Formula & Symmetry & Case & Method & Remark & Volume per atom [Å3/atom] & expt. \\
\hline
trigonal Sr₃HgSb₂O₉ & P-3m1 & - & r2SCAN & - & 14.1 & - \\
monoclinic C₆H₈Cl₂N₂Ni & P2/c & - & rVV10 & - & 10.8 & - \\
GdRh & Pm-3m & - & r2SCAN & - & 20.6 & volume = 20.27 Å³/atom (diffraction) \\
cubic Nb₃Co & Fm-3m & - & HISS & - & 15.7 & - \\
CePaC2 & R-3m & - & HSE06 & - & 17.7 & - \\
rhombohedral magnesium nitride & R-3c & P = 8 GPa & LDA & - & 11.0 & - \\
monoclinic Na₂TiV₂O₆ & C2/m & - & r2SCAN+U & - & 11.4 & - \\
cubic Pt₂HfAl & Fm-3m & - & r2SCAN & - & 16.5 & - \\
BaZrO3 & Imma & - & MACE-MPA-0 (machine-learned potential) & - & 15.4 & BaZrO3 (Pm-3m): volume = 14.73 Å³/atom (diffraction) \\
Tl2AsF5 & I4mm & - & PBEsol & - & 18.9 & - \\
rhombohedral Hf₄Mo & R-3m & - & HSE06 & - & 20.8 & - \\
tetragonal VMnIr₂ & P4/mmm & - & r2SCAN & doubtful & 13.7 & - \\
Ba2OSe & Pmmn & - & r2SCAN+rVV10 & - & 29.2 & - \\
monoclinic Cs₂Y₂US₆ & C2/m & - & r2SCAN+rVV10 & - & 31.2 & - \\
Hf2Cu2SnSiAs2 & P-4m2 & - & HISS & - & 16.9 & - \\
Rb2LiVI6 & C2/m & - & r2SCAN+U+rVV10 & - & 36.8 & - \\